DFT results

crystal & symmetry & case & theory & volume [Å³/atom] & experiment \\
\hline
Gd3FeO6 & Cmc21 & - & r²SCAN+U & 14 & - \\
Ag4Hf2Se5S & Pm & - & GGA-PBEsol & 25 & - \\
Li6FeF8 & Immm & - & r²SCAN+U & 9 & - \\
SnPtS2Se2 & P-3m1 & (0001) biaxial strain, ε = -2% & HSE06+D3(BJ) & 21 & - \\
KAu & Fm-3m & - & HSE & 40 & - \\
Ga4As4H4ICl3 & Pm & - & r²SCAN+rVV10 & 22 & - \\
CoMn2O5 & P-1 & - & r²SCAN+U & 10 & - \\
FeC4O4Br2 & C2 & - & r²SCAN+U+rVV10 & 18 & volume = 18.77 Å³/atom (120 K, diffraction) \\
Ni5Pd3Ag2 & C2 & - & r²SCAN & 13 & - \\
NaRuF6 & R-3 & - & r²SCAN & 15 & - \\
AgGaTe2 & C2 & - & SevenNet-0 (machine-learned potential) & 32 & AgGaTe2 (I-42d): volume = 29.51 Å³/atom (diffraction) \\
Ti10ON & P-1 & - & HSE & 15 & - \\
Ti2CSe2 & P-3m1 & - & r²SCAN & 17 & - \\
Ir3In2Al & P4/mmm & (001) biaxial strain, ε = +2.4% & HSE & 16 & - \\
YNi2SbO6 & R3 & - & r²SCAN+U & 12 & - \\
Ti3AlC & Pm-3m & - & r²SCAN & 15 & - \\